r²SCAN run on cubic BaTiO₃ (Pm-3m) finished: cell volume per atom = 12.7 A^3/atom [experiment: volume = 12.87 Å³/atom (diffraction)]
r²SCAN+D3(BJ)-ATM run on orthorhombic Cl1 I2 Rb3 (Immm) finished: highest zone-center phonon frequency of the computed cell = 122.1 cm⁻¹
DD-r²SCANH with spin-orbit coupling run on orpiment (As2S3) (P21/c) finished: DD-r²SCANH E_g(min. direct) − E_g(fundamental) = 0.26 eV
HSE run on trigonal Ba₃SrRu₂O₉ (barium strontium ruthenium oxide) (P-3m1) finished: calculated bandgap energy = 2.60 eV
MACE-MPA-0 (machine-learned potential) run on monoclinic C1 Ni2 P2 Sr2 (C2/m) (remark: without LO-TO splitting) finished: highest-frequency Γ mode without LO–TO splitting = 756 cm⁻¹
r²SCAN run on orthorhombic HfNi₂B₄ (hafnium nickel boride) (Immm) finished: ρλ figure of merit along the worst transport axis = 18.1 ×10⁻¹⁶ Ω m², transport spin polarization P_t = 9 %
r²SCAN+rVV10 run on glassy B₀.₅₉P₀.₂₃Al₀.₁₈Ox (remark: a learned potential made the glass) finished: harmonic lattice specific heat C_V at 100 K = 0.301 J/g·K, harmonic lattice specific heat C_V at 150 K = 0.452 J/g·K, harmonic lattice specific heat C_V at 200 K = 0.588 J/g·K, harmonic lattice specific heat C_V at 250 K = 0.707 J/g·K, harmonic lattice specific heat C_V at 300 K = 0.810 J/g·K, harmonic lattice specific heat C_V at 400 K = 0.974 J/g·K
r²SCAN run on AlVO4 (C2/m), self-trapped electron finished: energy gain of the trapped state over the delocalized state = 0.48 eV, energy level below the conduction band minimum = 1.21 eV, lattice distortion energy = 0.73 eV, hopping barrier = 0.20 eV
r²SCAN run on tetragonal ordered Mg₀.₅Zn₁.₅Hf (P4/mmm), (100) surface plane, top layer MgHf₂, then 3 Zn finished: work function = 3.56 eV
r²SCAN+U shifted to the HSE06 gap run on Ba2CaMnFe2F14 (C2/c) finished: calculated absorption onset energy minus bandgap = 0.01 eV, absorption threshold for vertical transitions at α = 10 μm⁻¹ = 2.75 eV, optical absorption coefficient for vertical transitions at a wavelength of 589 nm = 0.00 per μm, ideal PCE at 0.5 μm absorber thickness (direct transitions only) = 4.5 %
r²SCAN+U run on tetragonal Ti₂VO₆ (titanium vanadium oxide) (P4₂/mnm) finished: theoretical density = 4.37 g/cc, energy above the convex hull of competing phases = 21 meV per atom
r²SCAN+rVV10 run on monoclinic C₇H₄O₂SZn (C2/c) finished: average Bader volume per Zn atom = 11.3 Å^3, average Bader volume per H atom = 7.2 Å^3, average Bader volume per C atom = 10.5 Å^3, average Bader volume per O atom = 14.6 Å^3, average Bader volume per S atom = 25.1 Å^3
AMSET without the carriers' screening of phonons (r²SCAN's bands fitted to HSE06's, with spin-orbit coupling) run on rhombohedral ordered Hg₀.₂Cd₀.₈Se (R3m) finished: polar optical phonon (POP) fraction of intrinsic hole scattering at 600 K = 91 %, AMSET peak σS² along the most favorable axis divided by σS² along the least favorable axis at equal p-type doping and 600 K = 2.2, (S²σ)_max for hole doping along the highest-PF axis (AMSET, T = 600 K) = 5.5 μW/(cm K²), AMSET electrical conductivity at 600 K for a hole concentration of 10¹⁹ cm⁻³ = 13 S/cm, AMSET-calculated mobility at 600 K for a hole concentration of 10¹⁹ cm⁻³ = 8 cm2/V·s
DD-RSH-CAM run on Tm3B5O12 (Pmna), Cl on O's site, site 4h at 0 0.24 0.93 (remark: 4f levels left out) finished: E(+/-) - E_VBM = 7.21 eV, E_CBM - E(+/-) = 1.73 eV
r²SCAN run on rhombohedral intermetallic Ca₃Ni₆Pd₂Pt (R-3m) finished: volume magnetization μ_0M = 0.18 T, Fermi-level spin polarization = -51 %
r²SCAN with spin–orbit coupling run on monoclinic RbInCr₂O₈ (rubidium indium chromium oxide) (C2/m) finished: electronic band gap at the r2SCAN+SOC level = 2.82 eV
PET-MAD-S 1.6 (machine-learned potential) run on hexagonal intermetallic Zr₃Ag₂AuAl₃ (P-62m) finished: E_form = -0.37 eV/atom
r²SCAN run on orthorhombic intermetallic CrCoIr₂ (Pmm2) finished: first-neighbor distance r(Co–Ir) = 2.59 Å, first-neighbor distance r(Cr–Ir) = 2.59 Å
GGA-PBEsol run on rhombohedral CsRhS₂ (cesium rhodium sulfide) (R-3m) finished: hole effective mass (harmonic mean over directions) = 0.957 mₑ
EAM (force field) run on Zr2TiCo3Cu6 (Fmmm), -0.8% biaxial strain in the (001) plane (remark: doubtful: it relaxed to a cell whose proportions differ from the given one's by over 8%) finished: cell volume per atom = 13.2 A^3/atom
r²SCAN+rVV10 run on PbO (Pnma) finished: electric field gradient V_zz at Pb = -44.5 ×10²¹ V/m², EFG asymmetry parameter η at the Pb site = 0.17, electric field gradient V_zz at O = -2.20 ×10²¹ V/m², EFG asymmetry parameter η at the O site = 0.69, unsigned quadrupole coupling constant (QCC) of O = 1.36 MHz, maximum oxygen nuclear quadrupole resonance (NQR) frequency = 0.380 MHz
r²SCAN run on tetragonal intermetallic RhAu₅Zn₈ (I-4) finished: mean Bader effective charge Q_B of Rh = -0.64 e, mean Bader effective charge Q_B of Au = -0.70 e, mean Bader effective charge Q_B of Zn = 0.52 e
SOGGA11 run on wurtzite BP, ε_[0001] = -3.6%, uniaxial finished: min. optical phonon freq. at Γ (imag. as negative) = 186.9 cm⁻¹, mean clamped-ion dielectric constant = 9.474, directionally averaged long-wavelength refractive index = 3.078, n_e − n_o = 0.013 [experiment: unstrained BP (F-43m): refractive index = 3.34 (at 458 nm, 298 K, Brewster angle); unstrained BP (zinc-blende, F-43m): electronic permittivity = 8.2]
r²SCAN run on trigonal Rb₂LiCoH₆ (rubidium lithium cobalt hydride) (P-3m1), for T = 300 K finished: median heat-carrier speed in the least thermally conductive direction = 1.5 km s⁻¹, τ_median of heat carriers along the axis of smallest κ = 13 ps